Formula & Space group & Case & Functional & Remark & Result & experiment \\
\hline
cubic GaV6P & Pm-3, #200 & - & GGA-PBE & - & V/N 13 Å³/atom & - \\
tetragonal SrBa2Si & I-4, #82 & - & r²SCAN & - & heat of formation -0.2 eV per atom & - \\
gold & - & - & r²SCAN & - & V/N 18 Å³/atom & volume 16.96 Å³/atom (diffraction) \\
indium monoarsenide & - & at 3 GPa & HSE06 & - & calculated minimum direct energy gap 0.503 eV & InAs (zinc blende, F-43m) at ambient pressure: band gap 0.36 eV \\
FeSi-type chromium monogermanide & - & - & GGA-PBE & - & V/N 14 Å³/atom & - \\
orthorhombic PdPBr & Cmcm, #63 & - & r²SCAN & - & E_exf per unit area 4.8 meV/Å² & - \\
bronze-phase titanium(IV) oxide & - & +2.4% biaxial strain in the (001) plane & GGA-PBEsol & - & calculated minimum direct energy gap 2.853 eV & unstrained TiO2 (anatase, I41/amd): smallest direct gap 3.98 eV (experiment quoted from earlier work) \\
Hf2S & P63/mmc & -1.6% biaxial strain in the (0001) plane & GGA-PBE & - & calculated electronic band gap 0.0 eV & - \\
NaSrP & P-62m & - & LDA & - & calculated electronic band gap 1.1 eV & - \\
monoclinic KCs2OF & C2/m, #12 & - & r²SCAN & - & total magnetic moment per atom 0.0 μB per atom & - \\
Cd3Pb & Pm-3m & - & MACE-MPA-0 (machine-learned potential) & doubtful: the cell and its end members may not have kept one structure & enthalpy of mixing ΔH_mix with respect to pure Fm-3m lead and Fm-3m cadmium 44.61 meV per atom & - \\
CdVF4 & Cmmm & start: HSE06 & spin-polarised G0W0 from HSE06 (with PBE+U's spin-orbit coupling added) & - & E_g (HSE06+G0W0+SOC) 3.63 eV; conduction-band-edge exchange splitting ΔE_ex (G₀W₀/HSE06 + SOC) 0.20 eV; separation between the CBM and the lowest empty d state in spin-orbit-corrected one-shot GW starting from HSE06 4.00 eV & - \\
HfSiC2 & P3m1 & -2.4% uniaxial strain along [1-100] & PBEsol on HSE06 bands + SOC & - & direction-averaged hole drift mobility at room temperature 81.50 cm2/V·s; 300 K mobility of holes in the loading direction 108.5 cm2/V·s; mean transverse hole mobility μ_h (⊥ loading axis, T = 300 K) 68.02 cm2/V·s & - \\
rhombohedral sodium trifluoromanganate & R3m, #160 & - & r²SCAN+U & - & density ρ 3.16 g/cm^3; decomposition energy (negative if stable) 89 meV per atom & NaMnF3 (Pnma): density 3.508 g/cm³ (X-ray density) \\
tetragonal NiYSi & I4_1md, #109 & - & GGA-PBEsol & - & V/N 18 Å³/atom & - \\
sinoite (disilicon dinitride oxide) & - & - & PET-OMat-S (machine-learned potential) & - & mean phonon thermal conductivity κ_ph at a temperature of 300 K 71.09 W/(m·K); orientation-averaged phonon thermal conductivity at room temperature for isotopically pure material 72.18 W/(m·K) & - \\
tetragonal ordered Hf0.5Ti2.5Sb & P-4m2, #115 & - & GGA-PBE & - & compression modulus 117 GPa & - \\
graphite (carbon) & P6_3/mmc, #194 & +1.5% shear strain between [1-100] and [11-20] & GFN1-xTB (tight binding) & - & ΔE vs. the undeformed cell 2.315 meV per atom; shear stress τ 5.963 GPa & - \\
cubic ordered BaTe0.25Se0.75 & Pm-3m, #221 & - & PET-OMAD-S (machine-learned potential) & - & compression modulus 36 GPa & - \\
BaLuAuSe3 & Cmcm & - & r²SCAN+rVV10 & - & heat of formation -1.7 eV per atom & - \\
tetragonal Zn2GeSe4 & P-42m, #111 & - & r²SCAN+rVV10 & - & density ρ 5.22 g/cm^3; decomposition energy (negative if stable) 20 meV per atom; cohesive energy of the solid 3.19 eV per atom & - \\
orthorhombic Pt3Co3Fe2 & Pmmm, #47 & - & EAM (force field) & - & V/N 12 Å³/atom & - \\
Na2ReBr6 & R-3 & - & r²SCAN+rVV10 & - & total magnetic moment per atom 0.0 μB per atom & - \\
monoclinic Cs2S3O6 & C2/c, #15 & - & r²SCAN+rVV10 & - & calculated electronic band gap 4.4 eV & - \\
orthorhombic CoMn2Ge2 & Pmma, #51 & - & r²SCAN & - & highest magnetic moment on any atom 3.57 Bohr magnetons; magnetic polarization J 1.25 T; magnitude of the spin polarisation P at the Fermi energy 13 %; ferromagnetic stabilization energy relative to the lowest competing magnetic order 40 meV per magnetic atom & - \\
tetragonal gallium antimonate & I4_1md, #109 & - & DD-r²SCANH with spin-orbit coupling & - & calculated electronic band gap 4.1 eV & - \\
monoclinic C2N4S2 & C2/m, #12 & - & r²SCAN+D3 & - & density ρ 1.90 g/cm^3 & - \\
K & Im-3m & - & GGA-PBE & - & mean density of states in a window of roughly ±0.2 eV centred on E_F 0.726 states/eV per atom; mean Fermi velocity ⟨v_F⟩ 8.467 10⁵ m/s & - \\
tetragonal K2ClF6H & P4/mbm, #127 & - & HSE06 & - & static dielectric constant ε_0 8 & - \\
Be3Zn3S4Se2 & Cm & +1% uniaxial strain along [001], other dimensions held & GLLB-SC & - & hole effective mass m_h* harmonically averaged over directions 0.459 mₑ & - \\
orthorhombic ThFeS3 & Cmcm, #63 & - & r²SCAN+rVV10 & - & density ρ 6.48 g/cm^3; decomposition energy (negative if stable) 15 meV per atom; cohesive energy of the solid 5.70 eV per atom & - \\
L12 TiZn3 & Pm-3m & - & GGA-PBEsol & without LO-TO splitting & highest phonon wavenumber at q = 0 (without LO–TO splitting) 265 cm-1 & - \\